{"compound": "tetragonal TaTi", "space_group": "P4/nmm", "method": "hybrid DFT (HSE06)", "calculated band gap [eV]": 0.00}
{"compound": "hexagonal Mg15Si", "space_group": "P-6m2", "method": "DFT (r2SCAN)", "interband ε2 (3 eV)": 3.7, "interband ε2 (5 eV)": 0.69}
{"compound": "tetragonal La4Al3O10", "space_group": "I4/mmm", "method": "DFT (r2SCAN)", "unscreened plasma energy of free electrons [eV]": 1.59, "least unscreened plasma energy over polarisations [eV]": 0.38, "lowest plasmon [eV]": 0.71, "interband onset [eV]": 0.78, "width of clear window above plasmon [eV]": 0.08, "sunlight absorbed by an opaque piece [%]": 84}
{"compound": "YH3", "space_group": "P63cm", "system": "(11-20) surface, ending in half a plane of H over 3 H, from the bulk band edges", "method": "hybrid DFT (HSE06)", "surface ionization energy [eV]": 4.64}
{"compound": "tetragonal YSc4Rh5", "space_group": "P4/mmm", "method": "DFT (r2SCAN)", "wavelength (dip in reflectance) [nm]": 430, "reflectance (dip in reflectance) [%]": 28}
{"compound": "triclinic Ca2NbVO6", "space_group": "P-1", "method": "r2SCAN+U", "quadrupole coupling size (Nb) [MHz]": 23.7, "highest NQR line (Nb) [MHz]": 3.93, "field gradient Vzz (V) [×10²¹ V/m²]": -8.43, "field gradient's asymmetry (V)": 0.07, "quadrupole coupling size (V) [MHz]": 10.6, "highest NQR line (V) [MHz]": 2.27}
{"compound": "Ca2NiZn4Ga3", "space_group": "P-4m2", "method": "DFT (r2SCAN)", "states at the Fermi level per eV per atom of its element (Ca 3d)": 0.45, "states at the Fermi level per eV per atom of its element (Ni 3d)": 0.75, "states at the Fermi level per eV per atom of its element (Zn 3d)": 0.014, "states at the Fermi level per eV per atom of its element (Ga 4s)": 0.039, "states at the Fermi level per eV per atom of its element (Ga 4p)": 0.53}
{"compound": "hexagonal ThC", "space_group": "P6_3/mmc", "method": "DFT (PBEsol)", "volume [Å³ per atom]": 18.4, "measured": "ThC (Fm-3m): volume = 24.46 Å³/atom (diffraction)"}
{"compound": "Cu2MgTiSe4", "space_group": "I-42m", "system": "holes", "method": "r2SCAN with spin–orbit coupling", "remark": "The undoped crystal's own electrons and holes change the coefficient by 10 μV/K or more up to 10¹⁸ per cm³ at 600 K and up to 10¹⁹ at 900 K, and the second set's often at heavier doping and lower temperature too. Those values hang on the gap, and on giving electrons and holes the same relaxation time. r2SCAN usually makes a gap too narrow. HSE06 gives these bands a gap of 1.71 eV", "Seebeck coefficient at 600 K (doping 1e+18 per cm³) [μV/K]": 768, "Seebeck coefficient at 600 K (doping 1e+19 per cm³) [μV/K]": 583, "Seebeck coefficient at 600 K (doping 1e+20 per cm³) [μV/K]": 385, "Seebeck coefficient at 600 K (doping 1e+21 per cm³) [μV/K]": 193}
{"compound": "monoclinic CaNiGe", "space_group": "P2_1/c", "method": "DFT (r2SCAN)", "width of hyperbolic range [eV]": 0.00, "mean interband ε2 from 800 to 2500 nm": 33}
{"compound": "triclinic V3O5", "space_group": "P-1", "method": "r2SCAN+U", "log moment slope with log volume": 0.22, "hydrostatic bulk modulus [GPa]": 211, "measured": "V3O5 (P2/c): bulk modulus = 269 GPa (single crystal, isothermal, linear PV fit, diamond anvil cell XRD)"}
{"compound": "C8H9F8N4NiSb", "space_group": "P4/nmm", "method": "r2SCAN+rVV10", "mean phonon frequency (Ni) [cm-1]": 220, "mean phonon frequency (Sb) [cm-1]": 240, "mean phonon frequency (C) [cm-1]": 865, "mean phonon frequency (N) [cm-1]": 746, "mean phonon frequency (H) [cm-1]": 1643, "mean phonon frequency (F) [cm-1]": 295}
{"compound": "monoclinic CsRb(O2)Cl", "space_group": "Cm", "method": "r2SCAN+rVV10", "energy above hull [meV/atom]": 28, "cohesive energy [eV/atom]": 3.23, "density [g/cm³]": 3.34}
{"compound": "trigonal Nb3VGa2C2", "space_group": "P3m1", "method": "DFT (r2SCAN)", "elastic constant (C11) [GPa]": 315, "elastic constant (C12) [GPa]": 87.7, "elastic constant (C13) [GPa]": 135, "elastic constant (C33) [GPa]": 290, "elastic constant (C44) [GPa]": 139, "elastic constant (C14) [GPa]": 5.2}
{"compound": "wurtzite AlSb", "system": "temperature: 300 K", "method": "r2SCAN+rVV10", "median free path (heat carriers) [nm]": 270, "median speed (heat carriers) [km/s]": 2.4, "median lifetime (heat carriers) [ps]": 90}
{"compound": "trigonal Ga2Al2PAs3", "space_group": "P3m1", "system": "under uniaxial strain of -1% in the [0001] direction", "method": "hybrid DFT (HSE06)", "volume [Å³ per atom]": 22.2}